Simulation summary

At the DFT-r2SCAN level, MgPb7SSe7 (space group P3m1) shows a conduction-band effective mass of 0.64 m₀.
According to r²SCAN with HSE06 band edges, Zn vacancy in CaZn(CO3)2 (space group R-3) (remark: further charges may be stable) has a transition level ε(1-/2-) measured from the VBM of 2.13 eV and a transition level ε(1-/2-) measured down from the CBM of 4.05 eV.
At the DFT-r2SCAN level, Y4Mg5Ag (space group C2/m, #12) shows an ε″ (interband, 0.5 eV) of 67, an ε″ (interband, 0.75 eV) of 45, an ε″ (interband, 1 eV) of 26, an ε″ (interband, 1.25 eV) of 21, an ε″ (interband, 1.5 eV) of 21 and an ε″ (interband, 2 eV) of 14.
At the r²SCAN+rVV10 level, BCl3 (space group P63/m, #176) shows an average volume per atom of 24.8 A^3/atom. As measured, it has a volume of 26.21 Å³/atom (diffraction).
According to r²SCAN+rVV10, Rb2YbBr4 (space group I4/mmm, #139) has a ΔE_hull of 39 meV atom⁻¹, a cohesive energy of 3.47 eV/atom, a ρ of 4.14 g cm⁻³ and an E_form (SOC) of -2.045 eV/atom.
At the r²SCAN + SOC level, Ti2ON2 (space group P1, #1) shows a hole-band spin splitting of 5 meV and a spin-orbit-induced spin splitting in the conduction band of 0.00 meV.
At the DFT-r2SCAN level, NbAs2 (space group C2/m) shows a min. optical phonon freq. at Γ (imag. as negative) of 134.1 cm⁻¹.
At the DFT-PBEsol level, Ta2VB4 (space group Immm, #71) shows a min. optical phonon freq. at Γ (imag. as negative) of 156.8 cm⁻¹.
According to rVV10, a neutral missing S atom (V_S) (site 4 of 8) in Sn3Pt2S8Se2 (space group P3m1, #156) (pure-element reservoirs, 60-atom supercell) has a ΔE_f of 2.19 eV.
According to DFT-HSE06, CoNi2Rh3Al6 (space group Pm, #6) has a net magnetization of 0.08 μB/atom.
According to DFT-r2SCAN, Ca2PO3N (space group Pnma, #62) has a bulk modulus B of 100 GPa.
According to DFT-r2SCAN, Ti2Mn4Al3C3 (space group C2/c) has an electric field gradient V_zz at Ti of -0.43 ×10²¹ V/m², an electric field gradient asymmetry η at the titanium nucleus of 0.70, an abs(C_Q) for Ti of 2.57 MHz and a highest nuclear quadrupole resonance frequency of titanium of 0.522 MHz.
According to r²SCAN+rVV10, ZnRu2(NH3)6Br7 (space group P21/m) has an average Bader volume of Zn of 13.6 Å³, an average Bader volume of Ru of 14.0 Å³, an average Bader volume of N of 14.2 Å³, an average Bader volume of H of 3.7 Å³ and an average Bader volume of Br of 36.8 Å³.
At the DFT-r2SCAN level, La3Zr7Ir4 (space group C2/m) shows a reflectance (λ = 450 nm) of 46 %, a reflectance (λ = 550 nm) of 52 %, a reflectance (λ = 633 nm) of 57 % and a reflectance (λ = 650 nm) of 58 %.
According to DFT-r2SCAN, BaSr2MgO4 (space group Cmmm, #65) has a G-modulus of 43 GPa and a Young modulus of 113 GPa.
At the DFT-PBEsol level, NaRhPdSb (space group P4/nmm, #129) shows an average volume per atom of 16.3 A^3/atom.
At the DFT-r2SCAN level, Ba3Si4Se (space group Pnma, #62) shows a ρ of 3.94 g cm⁻³, an energy relative to competing phases of 7 meV atom⁻¹ and a cohesive energy of 4.35 eV/atom.
According to DFT-r2SCAN, Au2SnBi (space group R-3m, #166) has an electric field gradient V_zz at Sn of 4.69 ×10²¹ V/m², an electric field gradient asymmetry η at the tin nucleus of 0.00, an electric field gradient V_zz at Bi of -6.74 ×10²¹ V/m², an electric field gradient asymmetry η at the bismuth nucleus of 0.00, an abs(C_Q) for Bi of 68.8 MHz and a highest nuclear quadrupole resonance frequency of bismuth of 11.5 MHz.
According to DFT-r2SCAN, LiNi2Si (space group Fm-3m, #225) has a min. optical phonon freq. at Γ (imag. as negative) of 203.2 cm⁻¹, an electron-phonon coupling parameter of 0.285 and an electron mean free path (EMFP) at 300 K of 13.71 nm.
At the DFT-r2SCAN level, Al2GeS (space group I-42d, #122) shows an electron Fröhlich coupling constant of 0.327, a polaron binding energy for electrons of 15 meV, a polaron effective mass m*_p (electron) of 0.41 m₀, a hole Fröhlich parameter α_h of 0.419, a stabilisation energy of the hole polaron of 20 meV and a m* (hole polaron) of 0.63 m₀.
According to DFT-HSE06, the Ag 3d5/2 core level of alpha-AgGaO2 (space group R-3m) has a BE relative to the VBM of 365.02 eV.
At the r²SCAN+U+rVV10 level, Fr2CuMnCl6 (space group I4/mmm, #139) shows a calculated lowest direct bandgap of 0.74 eV and a calculated band gap with SOC of 0.60 eV.
According to DFT-r2SCAN, NaAgSe (space group P4/nmm, #129) has a bulk modulus B of 40 GPa.
At the DFT-r2SCAN level, Rh5CuAl6 (space group Immm, #71) shows a 400–700 nm absorption cross section per volume of a sphere in water in the small-particle limit of 25 μm²/μm³ and a 700–1350 nm absorption cross section per volume of a sphere in water in the small-particle limit of 5.1 μm²/μm³.